| crystal | space group | case | method | volume [Å³ per atom] | experiment |
|---|---|---|---|---|---|
| indium gallium aluminum phosphide InGaAlP3 | Imm2 | - | PET-OMAD-S (machine-learned potential) | 22 | - |
| MgCl2O4 | P-1 | - | r2SCAN | 14 | - |
| lithium yttrium iron hydride LiYFeH6 | F-43m | - | r2SCAN | 8 | - |
| HfSiC2 | P-4m2 | +1% isotropic strain within the (001) plane | PBE | 13 | - |
| potassium strontium arsenide KSrAs | P4/nmm | - | r2SCAN+rVV10 | 31 | - |
| indium aluminum oxide InAlO3 | R3m | +2.4% isotropic strain within the (0001) plane | PBEsol | 11 | - |
| SiI3 | R-3 | - | r2SCAN+D4 | 42 | volume = 40.90 Å³/atom (173 K, diffraction) |
| Ra5Cl2F8 | R3m | - | r2SCAN | 23 | - |
| MoNb2CN2 | Amm2 | - | r2SCAN | 11 | - |
| hafnium niobium carbide HfNbC2 | I41/amd | - | PBEsol | 12 | - |
| barium lanthanum silicide Ba3La2Si3 | P63/mcm | - | r2SCAN | 35 | - |
| zircon-type LuVO4 | I41/amd | at 3 GPa | PBEsol | 12 | LuVO4 (I41/amd) at ambient pressure: volume = 12.80 Å³/atom (298 K, diffraction) |